compound  symmetry  system  functional  result  expt.
Sr$_2$NiCu$_3$Sb$_4$  P-4m2, no. 115  -  r2SCAN meta-GGA  reflection dip wavelength λ$_{dip}$ 620 nm; reflectivity at the dip wavelength 34 %  -
BiSeI  Pnma, no. 62  -  vdW-DF2  length of lattice vector a 9.283 Å; b 4.427 Å; c-axis lattice parameter 11.329 Å  a = 8.707, b = 4.22, c = 10.584 Å (on the paper's own axes)
Ca$_3$NCl$_3$  P2$_1$/m, no. 11  -  r2SCAN meta-GGA  calculated E$_g$ 2.98 eV  -
LaMg3P3  R-3  -  r2SCAN meta-GGA  m*$_{DOS}$ (electrons) 2.9 mₑ; effective density of states in the conduction band at 300 K 1.2e+20 per cm³; energy offset of the second conduction band from the first 0.35 eV; effective mass of holes 0.56 mₑ; density of states effective mass of holes 0.67 mₑ; N$_v$ at 300 K 1.4e+19 per cm³  -
D03 Ta$_3$W  -  -  PBEsol + SOC  TCR at 300 K 0.36 % per K; electrical resistivity at 77 K 1.6 μΩ cm; electrical resistivity ρ at 300 K of a 8 nm wire oriented along the most favourable of the three axes 16 μΩ cm; current-weighted electron mean free path at 300 K 5.7 nm; Drude relaxation time at 300 K 7.3 fs; κ$_e$ (Wiedemann–Franz, 300 K) 76 W/(m·K)  -
Mg3Hg2Se5  R3m  -  r2SCAN+rVV10  calculated E$_g$ (direct) 0.844 eV  -
K2BiInBr6  R3  -  r2SCAN+rVV10  formation energy per atom -1.26 eV per atom  -
NbPdSi  Pnma  -1% uniaxial strain along [100]  DFT (PBEsol)  density of states within about 0.4 eV of the Fermi energy 0.577 states/eV per atom; strain-induced change in total energy 0.934 meV atom⁻¹; applied uniaxial stress (σ > 0 for tension) -1.976 GPa  -
KNaCmTaO5  P4/nmm  -  r2SCAN meta-GGA  Ta–O nearest-neighbor distance 1.84 Å; Na–O nearest-neighbor distance 2.27 Å; closest curium–oxygen separation 2.47 Å; K–O nearest-neighbor distance 2.88 Å  -
KHf$_2$TiN$_4$  R-3m, no. 166  -  r2SCAN meta-GGA  net magnetic moment μ 0.00 μ_B/atom  -
Ti$_4$Mo$_2$Zn$_3$C$_3$  C2/c, no. 15  -  r2SCAN meta-GGA  Ti 3d contribution to N(E$_F$) in states per eV per Ti atom 1.22; Mo 4d contribution to N(E$_F$) in states per eV per Mo atom 0.97; Zn 3d contribution to N(E$_F$) in states per eV per Zn atom 0.026; C 2p contribution to N(E$_F$) in states per eV per C atom 0.090  -
Pb$_2$ZnO$_2$Cl$_2$  C2/m, no. 12  -  r2SCAN+rVV10  formation energy relative to the convex hull 6 meV atom⁻¹; cohesive energy 3.81 eV per atom; density 7.00 g cm⁻³; formation energy E$_f$ calculated with spin–orbit coupling (SOC) -1.418 eV per atom  -